Simulation summary

formula, space group, case, lab value, functional, remark, result
Cs1 H5 O6 P2, "C2/c, no. 15", -, -, GW (G₀W₀@r²SCAN), -, calculated energy gap 10.10 eV
Al1 Br4 H1, "C2/c, no. 15", -, -, r²SCAN+rVV10 shifted to the HSE06 gap, -, refractive index n (λ → ∞) 1.84; electronic dielectric constant 3.37; real refractive index (589 nm) 1.87; double refraction at long wavelengths 0.204; optical anisotropy Δn (589 nm) 0.222; Abbe number Vd 32
Al1 Cs1 O8 Se2, "C2/m, no. 12", -, -, DFT-r2SCAN, -, ΔEf -1.51 eV per atom
θ-Al2O3, "C2/m, no. 12", Hf_Al–Si_Al pair, -, DFT-HSE06, shallow levels aren't counted, highest stable charge state q_max 2 e; minimum stable charge -2 e
UV2, Fd-3m, "Lu substituting for U, 1 in 8", -, DFT-PBEsol, -, energy of substitution 0.58 eV
BaPd2In, Pmmn, -, -, DFT-r2SCAN, -, atomic volume 25.9 Å3/atom
Cd2Sn2As3P, C2, electrons, -, r²SCAN + SOC, "The undoped crystal's own electrons and holes change the coefficient by 10 μV/K or more up to 10¹⁸ per cm³ at 600 K and up to 10¹⁸ at 900 K, and the second set's often at heavier doping and lower temperature too. Those values hang on the gap, and on giving electrons and holes the same relaxation time. r2SCAN usually makes a gap too narrow. HSE06 gives these bands a gap of 0.50 eV", Seebeck coefficient at 600 K and a carrier concentration of 1e+18 cm⁻³ -136 uV/K; Seebeck coefficient at 600 K and a carrier concentration of 1e+19 cm⁻³ -71 uV/K
Th-Cr-Al compound ThCr4Al8, "I4/mmm, no. 139", -, -, DFT-r2SCAN, -, number of 6d electrons per thorium atom in filled states 3.1; occupied Th 6d band centre relative to EF -2.82 eV; number of 5f electrons per thorium atom in filled states 0.5; occupied Th 5f band centre relative to EF -1.79 eV; number of 3d electrons per chromium atom in filled states 5.1; occupied Cr 3d band centre relative to EF -2.53 eV
Mg4ZnS5, R3m, "+1.5% uniaxial strain along [11-20], other dimensions held", -, AK13, -, electron effective mass 0.46 m_0
lithium gallium selenide LiGaSe2, "Pccm, no. 49", -, "LiGaSe2 (Pna21): band gap 3.3 eV (powder, diffuse reflectance)", HSE06+D3(BJ), -, calculated energy gap 2.54 eV
CdCrF6, R-3, -, -, r²SCAN+U and HSE06, -, static relative permittivity 6.9
zirconium vanadium boride ZrVB3, "Cmcm, no. 63", -, -, DFT-r2SCAN, -, ΔEf -0.89 eV per atom
La4Si2I3, P-3m1, -, -, linear response in r²SCAN, -, e-ph coupling parameter λ from the r²SCAN meta-GGA 0.26
Zr-Ru-Sn compound Zr6RuSn2, "P-62m, no. 189", -, -, DFT-r2SCAN, -, number of 4d electrons per zirconium atom in filled states 3.0; occupied Zr 4d band centre relative to EF -1.61 eV; number of 4d electrons per ruthenium atom in filled states 7.3; occupied Ru 4d band centre relative to EF -2.68 eV; number of 5s electrons per tin atom in filled states 1.3; occupied Sn 5s band centre relative to EF -7.88 eV
Cu2 P1 S4, "I-42m, no. 121", +1.2% biaxial strain parallel to (001), -, r²SCAN+D3(BJ)-ATM, -, atomic volume 19.0 Å3/atom
3R-MoS2, R3m, -, -, r²SCAN + SOC, "The undoped crystal's own electrons and holes change the coefficient by 10 μV/K or more up to 10¹⁸ per cm³ at 900 K, and the second set's often at heavier doping and lower temperature too. Those values hang on the gap, and on giving electrons and holes the same relaxation time. r2SCAN usually makes a gap too narrow. HSE06 gives these bands a gap of 1.41 eV", intrinsic S at 600 K -70 uV/K; intrinsic S at 900 K -33 uV/K